When MgCN₂ (space group R3̄m) ((0001)-plane biaxial strain: +2%, cell clamped out of plane) is calculated with PBEsol (remark: without LO-TO splitting), the top zone-centre optical mode is 2118 cm^-1.

When BaV₂O₆ (space group C222) is calculated with r2SCAN (remark: without LO-TO splitting), the top zone-centre optical mode is 1002 cm^-1.

We ran PBEsol on ordered BaS₀.₈Se₀.₂ (space group C2/m) (remark: without LO-TO splitting) and found that its top zone-centre optical mode is 211 cm^-1.

When VWMo₂Si₈ (space group Cmm2) is calculated with PBEsol (remark: without LO-TO splitting), the top zone-centre optical mode is 443 cm^-1.

When Bi₂Co₂O₇ (space group Fd3̄m) is calculated with r2SCAN+U (remark: has imaginary modes; without LO-TO splitting), the top zone-centre optical mode is 634 cm^-1.

We ran r2SCAN+D3(BJ) on rhombohedral Sb2Te3 (space group R-3m) (remark: without LO-TO splitting) and found that its top zone-centre optical mode is 174 cm^-1. When it is measured, the highest zone-centre phonon is 166.4 cm⁻¹ (Raman).

We ran r2SCAN on Ag₂O(SO₄) (space group C2/m) (remark: without LO-TO splitting) and found that its top zone-centre optical mode is 1192 cm^-1.

When ZnSn(SO4)2 (space group R-3) is calculated with r2SCAN (remark: has imaginary modes; without LO-TO splitting), the top zone-centre optical mode is 1134 cm^-1.